Simulation summary

Q: What does r2SCAN+rVV10 give for As4Ba3P2Sr3 [P-62m]?
A: The principal EFG component Vzz at the Ba site is -3.44 ×10²¹ V/m², the asymmetry parameter of the electric field gradient at Ba is 0.62, the magnitude of e²qQ/h at the Ba site is 19.7 MHz, the position of the highest-frequency peak in the barium NQR spectrum is 10.4 MHz, the principal EFG component Vzz at the Sr site is -2.02 ×10²¹ V/m² and the asymmetry parameter of the electric field gradient at Sr is 0.42.

Q: What does r2SCAN+U+rVV10 give for the potassium sodium iron iodide KNaFe2I8 [C2/m]?
A: The K 3p electron count per atom (filled states) is 6.0, the occupied K 3p band center relative to the valence band maximum is -13.09 eV, the Fe 3d electron count per atom (filled states) is 6.1, the occupied Fe 3d band center relative to the valence band maximum is -5.57 eV, the I 5p electron count per atom (filled states) is 5.5 and the occupied I 5p band center relative to the valence band maximum is -1.40 eV.

Q: What does r2SCAN with HSE06 band edges give for a native O interstitial (O(i)) in inverse spinel magnesium gallium oxide [Imma] (growth conditions giving the lowest defect formation energy) (remark: further charges may be stable)?
A: The formation energy E_f of the defect with charge +1 for a Fermi level at the top of the valence band is 2.47 eV, the formation energy E_f of the defect with charge 0 for a Fermi level at the top of the valence band is 3.73 eV, the formation energy E_f of the defect with charge -1 for a Fermi level at the top of the valence band is 7.63 eV and the formation energy E_f of the defect with charge -2 for a Fermi level at the top of the valence band is 11.15 eV.

Task: estimate the a learned potential, at 300 K with vibrations, on a structure that the potential relaxed and DFT didn't result for nickel monoxide (NiO) [Fm-3m].
Answer: MLIP atomic volume at 300 K with phonon contributions 9.14 Å3/atom
In the lab, it shows a volume of 9.11 Å³/atom (diffraction).

Task: estimate the r2SCAN+rVV10 result for FrMgSbTe3 [P21/m].
Answer: principal EFG component Vzz at the Fr site -10.9 ×10²¹ V/m², asymmetry parameter of the electric field gradient at Fr 0.68, principal EFG component Vzz at the Mg site 0.37 ×10²¹ V/m², asymmetry parameter of the electric field gradient at Mg 0.91, magnitude of e²qQ/h at the Mg site 1.79 MHz and position of the highest-frequency peak in the magnesium NQR spectrum 0.480 MHz

Q: What does r²SCAN give for the Sc-Pt compound Sc4Pt5 [P63/mcm]?
A: The reflectance at 450 nm is 52 %, the reflectance at 550 nm is 54 %, the reflectance at 633 nm is 58 % and the reflectance at 650 nm is 60 %.

Q: What does r²SCAN give for a random alloy of SrSixGe1−xO3 (x = 0.25) [C2/c]?
A: The ⟨dNN(Si–O)⟩ is 1.64 Å and the ⟨dNN(Ge–O)⟩ is 1.76 Å.

Q: What does r²SCAN give for A15 AuNb3 (remark: without LO-TO splitting)?
A: The top zone-centre optical mode is 215 cm^-1.

Task: estimate the r²SCAN result for GeSnTe2Zr2 [P-4m2].
Answer: V/N 23.2 Å3/atom

Task: estimate the r2SCAN+U result for CeO6SbV [P-31c].
Answer: E_hull 64 meV atom⁻¹, density ρ 5.92 g cm⁻³ and formation energy with SOC -2.602 eV atom⁻¹

Task: estimate the r²SCAN result for La2Cu4InGe3 [P-4m2].
Answer: principal EFG component Vzz at the La site 6.30 ×10²¹ V/m², asymmetry parameter of the electric field gradient at La 0.64, magnitude of e²qQ/h at the La site 31.4 MHz, position of the highest-frequency peak in the lanthanum NQR spectrum 6.43 MHz, principal EFG component Vzz at the In site -15.5 ×10²¹ V/m² and asymmetry parameter of the electric field gradient at In 0.00

Task: estimate the DFT-LDA result for the Sc-Co-Ga compound ScCoGa5 [P4/mmm].
Answer: D(E) averaged from about 0.2 eV below to about 0.2 eV above EF 0.276 states/eV per atom

Q: What does PET-OMat-S (machine-learned potential) give for the calcium ruthenium iron phosphide CaRuFeP2 [I-4m2] (remark: without LO-TO splitting)?
A: The top zone-centre optical mode is 408 cm^-1.

Task: estimate the optB88-vdW result for the titanium phosphide Ti3P [Pm-3n].
Answer: V/N 14.8 Å3/atom

Q: What does r²SCAN give for the indium gallium aluminum arsenide In3GaAlAs5 [Cm] (at the lattice parameters of In3GaAlP5)?
A: The lowest optical phonon frequency at Γ (imaginary shown as negative) is 40.39 cm^-1.

Q: What does r2SCAN+rVV10 give for the Y-Mg-In compound Y3MgIn2 [Cmmm]?
A: The magnetic moment per atom is 0.00 μB per atom.

Q: What does r²SCAN give for O14S2Sm2Te2Zn [P-1] (T = 300 K)?
A: The phonon frequency below which 50% of the heat is carried for a grain size of 100 nm is 46 cm^-1.

Task: estimate the r2SCAN+rVV10 result for Cd2GeS4 [I-4].
Answer: density ρ 4.33 g cm⁻³, energy relative to competing phases 9 meV atom⁻¹ and cohesive energy 3.34 eV atom⁻¹

Task: estimate the r2SCAN+rVV10 result for manganese bismuth telluride (Bi2MnTe4) [C2/m].
Answer: G 14.0 GPa, Young's modulus 36.6 GPa, Poisson's ratio σ 0.30, density ρ 7.25 g cm⁻³, K 30.4 GPa and A^U 2.9

Q: What does r2SCAN0 give for Be2CdZn2Se5 [I-4m2]?
A: The theoretical bandgap is 3.56 eV.

Q: What does optPBE-vdW give for the Mo-Al-Co compound Mo3Al3Co2 [Pmm2]?
A: The theoretical bandgap is 0.00 eV.

Q: What does GGA-PBEsol give for the Mn-Ga compound Mn2Ga5 [P4/mbm]?
A: The resistivity ρa at T = 300 K is 36 micro-ohm cm and the ρ (I ∥ c) at 300 K is 33 micro-ohm cm.

Q: What does r2SCAN+rVV10 give for the cesium zinc antimonide Cs4ZnSb2 [R-3m]?
A: The in-plane electron effective mass m*ab is 0.33 m_e and the me*[001] is 0.27 m_e.

Task: estimate the r²SCAN result for LaFe2Ge2 [I4/mmm].
Answer: magnetic moment per atom 1.09 μB per atom

Task: estimate the HSE result for F migration by the vacancy mechanism in YF3 (orthorhombic, charge +1) (remark: not checked against measurements).
Answer: migration energy for a single jump over the third-shortest distance (2.58 Å) 0.25 eV

Task: estimate the r2SCAN+U result for CaVSi2O6 [C2/c].
Answer: valence-band separation Ev1 − Ev2 within the VBM spin channel 0.00 eV

Q: What does HSE give for H in an interstitial position (H(i)) in theta-aluminium oxide?
A: The defect magnetic moment μ in the q = +1 state is 0 μB and the defect magnetic moment μ in the q = -1 state is 0 μB.

Q: What does r2SCAN+U give for stibivanite-2O (O5Sb2V)?
A: The me* is 1.30 m_e.

Task: estimate the r²SCAN result for Ti2ON [P4/mmm].
Answer: Raman efficiency dS/dΩ of the most intense line 0 ×10⁻⁹ per cm per sr and Raman scattering efficiency dS/dΩ summed over all modes 0 ×10⁻⁹ per cm per sr

Task: estimate the r2SCAN+rVV10 result for amorphous 38.7PbO-7.5La2O3-53.8TeO2 (mol%) (remark: a learned potential made the glass).
Answer: electronic dielectric constant 4.48 and static dielectric constant 21.4

Task: estimate the r²SCAN result for Ba2NNb4O6 [I4/mmm].
Answer: V/N 14.5 Å3/atom

Q: What does r2SCAN+U+rVV10 give for the strontium calcium manganese bromide SrCa2MnBr8 [P2/m]?
A: The me*[010] is 2.5 m_e, the electron effective mass along an axis tilted 9 degrees from [10−1] is 6.2 m_e and the electron effective mass along an axis tilted 6 degrees from [101] is 11 m_e.